Al10Si2O19 (Cmc2_1, #36)
functional: r²SCAN
elastic constant C44: 74.3 GPa
elastic constant C55: 104 GPa
elastic constant C66: 84.5 GPa

Ba2ScAgO4 (P4/mmm)
functional: MS2
remark: doubtful: it includes the strain energy of another functional's geometry
formation energy per atom: -2.52 eV per atom

Cd(PF6)Cl (P1)
functional: r2SCAN+rVV10
principal component of the electric field gradient at the cadmium site: -14.5 ×10²¹ V/m²
asymmetry parameter of the electric field gradient at Cd: 0.31
principal component of the electric field gradient at the phosphorus site: -1.10 ×10²¹ V/m²
asymmetry parameter of the electric field gradient at P: 0.99
principal component of the electric field gradient at the chlorine site: 18.2 ×10²¹ V/m²
asymmetry parameter of the electric field gradient at Cl: 0.41

IrPt (P4/nmm)
functional: r²SCAN
formation energy per atom: 0.01 eV per atom

BaMgPb (P4/nmm), start: HSE06
functional: G0W0@HSE06 with spin-orbit coupling
G0W0 class margin: 0.05 eV
signed inversion gap at the G0W0 level (negative when bands are inverted): -0.05 eV
persistent inversion energy in the single-shot GW approximation: -0.05 eV

Fe4CsAs2 (R-3m, #166)
functional: r²SCAN
modulus of rigidity (G): 33 GPa
modulus of elasticity: 83 GPa

Au4AgLa5 (P4/mmm, #123)
functional: r²SCAN
formation energy per atom: -0.72 eV per atom

In2GeTe6 (C2/c)
functional: r2SCAN+rVV10
E_hull: 119 meV/atom
E_coh per atom: 2.86 eV per atom
calculated density: 5.23 g/cm3
formation energy E_f calculated with spin–orbit coupling (SOC): -0.147 eV per atom

Ag5YBa2S6 (C2/m, #12), p-type carriers
functional: HSE06 with spin–orbit coupling
Seebeck coefficient α for a doping density of 1e+18/cm³ at 600 K: 597 μV/K
Seebeck coefficient α for a doping density of 1e+19/cm³ at 600 K: 400 μV/K
Seebeck coefficient α for a doping density of 1e+20/cm³ at 600 K: 214 μV/K
Seebeck coefficient α for a doping density of 1e+21/cm³ at 600 K: 87 μV/K

BiCuO2 (Immm)
functional: r2SCAN with spin–orbit coupling
r2SCAN Eg w/ SOC: 0.78 eV

TaPt2Zn2 (Cmmm)
functional: r²SCAN
mean net atomic charge of Ta from Bader analysis: 1.37 e
mean net atomic charge of Pt from Bader analysis: -1.02 e
mean net atomic charge of Zn from Bader analysis: 0.34 e

CaRb2Cl3F (Immm, #71)
functional: r2SCAN+rVV10
n-type DOS effective mass: 0.44 mₑ
effective density of states for electrons at T = 300 K: 7.4e+18 cm^-3
ΔE to next CB: 0.73 eV
effective mass of holes: 3.4 mₑ
m*_DOS,h: 3.7 mₑ
valence band effective density of states Nv at 300 K: 1.8e+20 cm^-3

TaO2F (Imma, #74)
functional: r²SCAN
calculated Eg: 3.04 eV
experimental value: TaO2F (perovskite-type with empty A site, Pm-3m): band gap = 4.1 eV (powder, diffuse reflectance)

Sn2In2Rh3 (R-3m, #166)
functional: r²SCAN
distance between the nearest rhodium and tin atoms: 2.67 angstrom
distance between the nearest rhodium and indium atoms: 2.78 angstrom

Bi4B4O14 (P-1, #2)
functional: r²SCAN
Bader volume averaged over Bi sites: 19.2 Å3
Bader volume averaged over B sites: 1.5 Å3
Bader volume averaged over O sites: 14.7 Å3

(0001) SnTl2S2 surface (P-3m1, #164)
functional: PBEsol
surface ionisation energy: 3.59 eV

Ga2Zn2Au3 (C2/m, #12)
functional: r²SCAN
maximum ρλ over the transport axes: 12.7 ×10⁻¹⁶ Ω m²

CaZn3Ga (I4mm), (100) surface, 4.2 Å film
functional: WC
remark: doubtful: it includes the strain energy of another functional's geometry
specific surface energy: 1.25 J m⁻²

CuAg5F8 (I-4, #82)
functional: r2SCAN and HSE06
piezoelectric stress coefficient e33 maximized over crystal orientation: 0.20 C m⁻²
longitudinal d_max: 5.8 pC/N
highest piezoelectric d constant for shear deformation: 21.1 pC/N
hydrostatic piezoelectric strain coefficient (magnitude): 0.0 pC/N
maximum longitudinal piezoelectric voltage coefficient: 46.2 mV m/N
max. thickness-mode k²: 0.4 %

Rh3Ni2V3 (Immm, #71)
functional: r²SCAN
N(EF): 0.76 per eV per atom

Sr3GeO5 (P4/ncc, #130), Ni atom occupying a Ge lattice site
functional: r2SCAN with HSE06 band edges
remark: further charges may be stable
(0/-) CTL above the VBM: 1.13 eV
(0/-) CTL below the CBM: 3.49 eV
(-/2-) CTL above the VBM: 3.04 eV
(-/2-) CTL below the CBM: 1.58 eV
(2-/3-) CTL above the VBM: 4.60 eV
(2-/3-) CTL below the CBM: 0.02 eV

CaIrO3-type Fe2O3
functional: PBEsol
density of states N(E) averaged over approximately EF ± 0.2 eV: 0.854 states/eV per atom
spin polarisation near the Fermi level: -90.05 %
largest single-site spin moment (m_max): 3.713 μB
experimental value: Fe2O3 (hematite, R-3c): ordered moment = 4.9 μB (for Fe, bulk)

AlMg2 (P2_1/m, #11)
functional: PBEsol
density of states N(E) averaged over approximately EF ± 0.2 eV: 0.435 states/eV per atom
total energy with respect to the C2/c structure: 8.33 meV/atom

beta-Si3N4, Si vacancy defect neighboring O in an interstitial position
functional: HSE06
remark: v_Si–O_i(-1) can rearrange into a lower defect; v_Si–O_i can rearrange into a lower defect; v_Si can rearrange into a lower defect
association energy ((Vac_Si-O_i)^- formed from Vac_Si^- + O_i^0, positive if bound): 2.36 eV

BiGa2As (I-42d, #122)
functional: r2SCAN+rVV10
imaginary dielectric function ε2 (interband only) at 3 eV: 13
imaginary dielectric function ε2 (interband only) at 5 eV: 9.9

In5CoSc (P4/mmm, #123)
functional: r²SCAN
L* value: 84
CIELAB red-green coordinate a*: -4
CIELAB b*: 4
chroma in the CIE L*a*b* colour space: 6

Tl2TiO3 (Pnma), (100) surface, 18.9 Å film
functional: r²SCAN
surface ionisation energy: 5.14 eV

TaCuSe3 (Pnma, #62)
functional: r²SCAN
principal component of the electric field gradient at the copper site: 3.04 ×10²¹ V/m²
asymmetry parameter of the electric field gradient at Cu: 0.18
Cu quadrupolar coupling magnitude: 16.2 MHz
highest nuclear quadrupole resonance frequency of copper: 8.12 MHz
principal component of the electric field gradient at the tantalum site: -11.4 ×10²¹ V/m²
asymmetry parameter of the electric field gradient at Ta: 0.07

Ba3Mg2CdO6 (C2)
functional: WC
electron effective mass m*: 0.41 mₑ

Sr5SeS4 (C2/m), F on Se's site
functional: HSE06
remark: further charges may be stable
(+/0) CTL above the VBM: 3.24 eV
(+/0) CTL below the CBM: 0.05 eV

SnRh5 (R32, #155)
functional: r²SCAN
calculated density: 11.95 g/cm3
avg. NN distance rNN: 2.709 angstrom
unit cell dimension a: 4.780 angstrom
c-axis lattice parameter: 13.34 angstrom
⟨d⟩ from the Rh site to its 12 NNs: 2.747 angstrom

Ti2Li (I4/mmm)
functional: PET-OMAD-S (machine-learned potential)
average volume per atom: 17.4 Å^3/atom